Task: estimate the r²SCAN+rVV10 result for monoclinic Tl₃AgTe₂ in #14.
Answer: formation energy per atom -0.29 eV per atom
Measurements on it find a formation enthalpy of -147.3 kJ/mol (298 K, EMF).

Q: What does MACE-MPA-0 (machine-learned potential) give for monoclinic CaHfPd₄P₄ in #12?
A: The lowest zone-center optical phonon frequency (negative if imaginary) is 32.09 cm⁻¹.

Task: estimate the optB86b-vdW result for tetragonal Ba₃Sc₂O₅Cl₂ in #139.
Answer: magnetic moment 0.00 μB/atom

Q: What does PBEsol give for HCdOCl in P63mc?
A: The effective mass of electrons is 0.30 m_0.

Task: estimate the PBEsol result for a sheet of BiSb₃Se₃Te₃ (remark: doubtful).
Answer: ionization potential 4.98 eV

Task: estimate the LDA result for Na2Sb2Te3Se in Pm.
Answer: cell volume per atom 28.3 Å3/atom

Q: What does r2SCAN give for cubic PdBe₂Al in #225?
A: The cell volume per atom is 11.3 Å3/atom.

Task: estimate the r²SCAN with independent particles and HSE06's gap, where absorption reaches 1 per μm result for triclinic Hg₇Sb₂OF₁₄ in #1 (remark: by direct transitions alone, 0.02 eV above the indirect gap).
Answer: optical absorption edge taken at α = 1 μm⁻¹ 2.88 eV

Q: What does r2SCAN give for trigonal RbNaBeF₄ in #143?
A: The computed E_g (direct) is 7.58 eV.

Q: What does HSE06@PBE give for a sheet of MoSeTe (isotropic in-plane strain of +1.2%) (remark: doubtful)?
A: The ionization potential is 5.65 eV.

Task: estimate the r2SCAN result for VCrH2 in P2/m.
Answer: maximum on-site magnetic moment 2.18 μB, saturation magnetisation μ_0M_s 0.00 T, abs((N_↑ − N_↓)/(N_↑ + N_↓)) at E_F 0.0 % and min(E_non-FM) − E_FM -150.9 meV per magnetic atom

Task: estimate the r2SCAN result for orthorhombic KLi₂Sb in #59.
Answer: effective mass of electrons 0.33 m_0

Q: What does r2SCAN give for hexagonal BaCu₃Zn₂ in #191?
A: The magnetic moment is 0.00 μB/atom.

Q: What does r²SCAN+U give for rhombohedral CaNiO₂ in #166?
A: The mass per unit volume is 4.88 g/cm3.

Q: What does HSE06 give for orthorhombic LiLaGeS₄ in #40?
A: The computed E_g (direct) is 3.10 eV.

Task: estimate the r2SCAN result for Pa3NbS4 in R-3m.
Answer: bulk modulus 113 GPa

Q: What does PBEsol give for cubic ordered AlAs₀.₂₅P₀.₇₅ in #215?
A: The bulk modulus is 83 GPa.

Q: What does r2SCAN give for CsIO3 in R3m?
A: The mass per unit volume is 4.96 g/cm3, the E_hull (compound itself excluded from the hull) is -84 meV per atom and the cohesive energy (E_coh) is 3.11 eV per atom.
In the lab, CsIO3 (phase not stated) shows a density of 4.85 g/cm³ (298 K).

Task: estimate the SCAN result for rhombohedral ordered YSc₀.₅Al₀.₅N₂ in #160.
Answer: harmonic mean of the directional hole effective masses 0.428 m_0

Q: What does r²SCAN+rVV10 give for rhombohedral InBPSb in #160 (-1.5% isotropic strain within the (0001) plane)?
A: The computed VBM–CBM gap is 0.47 eV.

Q: What does r2SCAN give for tetragonal Na₂BeSiO₄ in #82?
A: The ε_∞ is 2.53, the lowest optical phonon frequency is 129 cm⁻¹, the ω_max(Γ) with LO–TO splitting is 1048 cm⁻¹ and the Pekar factor 1/ε_∞ − 1/ε_0 is 0.262.

Q: What does r²SCAN+rVV10 give for K4H2Se in R-3m?
A: The cell volume per atom is 33.2 Å3/atom.

Task: estimate the PBE+D3(BJ) result for 4H-niobium(IV) selenide.
Answer: lattice parameter along the a axis 3.420 Å, c-axis length 24.45 Å, mass per unit volume 6.730 g/cm3, ⟨d_NN⟩ 2.589 Å and avg. interlayer spacing 6.112 Å
Experimentally, it has a = 3.44, c = 25.24 Å (4Ha) and a density of 6.28 g/cm³ (layered hexagonal).

Task: estimate the r²SCAN+rVV10 result for K4ZnAs2 in R-3m.
Answer: cell volume per atom 35.6 Å3/atom
In the lab, it shows a volume of 36.67 Å³/atom (293 K, diffraction).